Crystal & Symmetry & Case & Functional & Remark & Result & experiment \\
\hline
antifluorite potassium telluride & - & +2% strain along [001], no Poisson relaxation & DFT-PBEsol & doubtful & orientationally averaged effective hole mass (harmonic average) 2.381 mₑ & - \\
Li2MnCrO4 & P-1 & double counting: following, kelvin: 600 & PBEsol+DMFT at 600 K, paramagnetic & - & paramagnetic DFT+DMFT gap 1.9 eV; largest long-lived local moment along one axis in paramagnetic DMFT 3.9 Bohr magnetons; largest instantaneous local magnetic moment along one axis from DMFT 3.95 Bohr magnetons & - \\
hexagonal tungsten carbide & - & uniaxial strain ∥ [0001]: +2.4% & DFT-PBE & - & cell volume per atom 10.6 Å³/atom & unstrained WC (P-6m2): volume = 10.38 Å³/atom (300 K, diffraction) \\
Ca1 N2 Th1 & I4_1/amd, no. 141 & - & HSE06+D3 & - & calculated direct band gap 1.82 eV; volumetric mass density 7.76 g/cm^3; energy relative to competing phases -190 meV per atom & - \\
Ni2 Pu2 Sn1 & P4/mbm, no. 127 & - & DFT-r2SCAN & - & net magnetization 0.00 Bohr magnetons per atom & - \\
B20 nickel monosilicide & P2_13, no. 198 & - & DFT-r2SCAN & - & B0 203 GPa & bulk modulus = 161 GPa (powder, diamond anvil cell XRD at room temperature) \\
ordered Mg2ZrSn0.5Si0.5N4 & P1, no. 1 & - & HSE06@PBE & - & calculated Eg^dir 3.799 eV & - \\
LuMg3N3 & R-3 & - & DFT-r2SCAN & - & ΔEf -1.06 eV atom⁻¹ & - \\
Cd1 Cr1 F6 & R-3, no. 148 & - & DFT-PBE & - & ΔEf -2.37 eV atom⁻¹ & - \\
C4 N4 Se1 & P2_1/m, no. 11 & - & r2SCAN+D4 & - & volumetric mass density 1.85 g/cm^3; energy relative to competing phases 555 meV per atom & - \\
SrCeN2 & R-3m & - & DFT-r2SCAN & - & volumetric mass density 6.19 g/cm^3; energy relative to competing phases -115 meV per atom; cohesive energy per atom 5.24 eV atom⁻¹ & - \\
Co1 O4 Ta1 & I4_1md, no. 109 & - & DFT-HSE06 & - & calculated direct band gap 3.57 eV & - \\
ordered Ga0.5Al0.5Sb & R-3m, no. 166 & - & PET-OMAD-S (machine-learned potential) & - & elastic tensor component C44 41.12 GPa; Poisson's ratio (Voigt–Reuss–Hill average) 0.357; longitudinal sound velocity vl (polycrystalline) 3.740 km s⁻¹; transverse sound velocity vt of the polycrystalline aggregate 1.764 km s⁻¹; Debye temperature from elastic constants 207.3 K & - \\
KNa5O3 & P21/m & - & DFT-PBE & - & net magnetization 0.00 Bohr magnetons per atom & - \\
B4 Cr1 Lu1 & Cmmm, no. 65 & NM calculation & DFT-r2SCAN & - & volumetric mass density 8.04 g/cm^3; cohesive energy per atom 6.12 eV atom⁻¹; density of states at the Fermi level 0.059 per eV per atom & - \\
ordered Cd0.2Zn0.8S & R3m, no. 160 & - & DFT-PBEsol & - & elastic tensor component C13 46.78 GPa; elastic tensor component C33 139.7 GPa; elastic tensor component C44 24.30 GPa & - \\